Mo [Im-3m], at 7.5 GPa by DFT-PBEsol => dimensionless electron–phonon coupling λel-ph 0.420, electron MFP at 300 K 13.38 nm; vs observed: Mo (bcc, Im-3m) at ambient pressure: electron–phonon coupling constant = 0.41 (by McMillan's formula, from McMillan equation with mu* = 0.13)
NaS2Tb [No. 166], gap: HSE06, wavelength: 589, thickness: 500 by PBE with independent particles and HSE06's gap, at 589 nm (remark: 4f levels left out) => refractive index n at 589 nm (below the direct band gap) 2.42, refractive-index anisotropy Δn at 589 nm (when below the direct energy gap) 0.160
L10 NiPd [P4/mmm], 1 + 1 superlattice by DFT-PBEsol => formation energy 0.0 eV/atom
K2MnO12V4 [No. 14] by r2SCAN+U => density 2.87 g/cm³, E_compound − E_competing phases -8 meV per atom; vs observed: density = 2.85 g/cm³ (ronneburgite, single crystal, calculated from X-ray cell)
hexagonal diamond silicon by LAK => lowest zone-center optical phonon frequency (negative if imaginary) 101.4 cm⁻¹
BaF4Pd [No. 140] by DFT-r2SCAN => magnetic moment per atom 0.0 μ_B/atom
AgF6Li2 [No. 12] by DFT-r2SCAN => density 4.10 g/cm³, E_compound − E_competing phases 17 meV per atom, cohesive energy per atom 3.22 eV/atom
Cu3NaO12V4 [No. 204] by PBEsol+DMFT at 600 K, paramagnetic => DFT+DMFT mass enhancement factor 2.9, linear specific-heat coefficient γ (DMFT, per f.u.) 89.1 mJ/(mol K²), largest equal-time local moment along one axis in DMFT 1.54 μB, largest dynamically screened local magnetic moment along a single axis in the paramagnetic phase (DMFT) 0.6 μB, Eg (DMFT, paramagnetic) 0.0 eV
CsGaTe2 [C2/c] by DFT-PBE => density 4.34 g/cm³, E_compound − E_competing phases 14 meV per atom, cohesive energy per atom 2.78 eV/atom
Sn5Si3 [P-43m] by DFT-PBEsol => formation energy 0.1 eV/atom
AgNiSn2 [No. 164] by DFT-PBEsol => density 8.682 g/cm³, average distance from each atom to its closest neighbor 2.621 Å, a-axis length 4.076 Å, c-axis lattice parameter 5.369 Å, average Ni-site bond length (8 nearest neighbors) 2.621 Å
Ge2Pd2Rb [No. 139] by DFT-r2SCAN => mean atomic volume 24 Å³ per atom
barium zinc tungstate [No. 225] by DFT-PBEsol => lowest zone-center optical phonon frequency (negative if imaginary) 102.0 cm⁻¹, mean phonon thermal conductivity κph at a temperature of 300 K 4.018 W/(m K), mean phonon thermal conductivity κph at 300 K, excluding phonon-isotope scattering 4.040 W/(m K)
lithium fluorosulfonate [No. 173] by DD-r2SCANH => calculated bandgap 11.9 eV
AgIr2S4 [Fd-3m] by r2SCAN, from the optical spectrum => intraband plasma frequency 2.10 eV
Ga2PSb [No. 115], P-4m2 order with 33% unlike pairs by HSE06@PBE => calculated bandgap 0.9 eV
zirconia [No. 215] by DFT-r2SCAN => mean atomic volume 11 Å³ per atom; vs observed: ZrO2 (P21/c): volume = 11.72 Å³/atom (diffraction)
rock-salt tin antimonide [No. 225] by PW91 => density of states within about 0.2 eV of the Fermi energy 0.471 states/eV per atom, mean Fermi velocity ⟨vF⟩ 13.11 10⁵ m/s, G_Hill 27.02 GPa, E_VRH 69.30 GPa, C11 124.3 GPa, C12 17.46 GPa
CuAu-ordered AlAs2Ga by HSE06@PBE => calculated lowest direct bandgap 1.845 eV
Al2GaZr [No. 139] by DFT-PBEsol => resistivity of a square wire of width 8 nm at 300 K 26.6 μΩ-cm
Mo2S6W [No. 8], atomically thin sheet, 2 layers by MACE-MPA-0+D3(BJ) (machine-learned potential) => energy of cleavage 0.5 J/m2
B2 TiRu [Pm-3m], at 3 GPa by DFT-PBEsol => dimensionless electron–phonon coupling λel-ph 0.139, electron MFP at 300 K 34.74 nm
Sm3Ga5TiO14 [P3] by DFT-r2SCAN (remark: 4f moments left out) => magnetic moment per atom 0.0 μ_B/atom
AsPtSr [No. 194], wavelength: 633, thickness: 10 by PBEsol, for the best-conducting or the mean polarisation => lowest plasmon resonance energy (max-conductivity or avg. polarization) 3.12 eV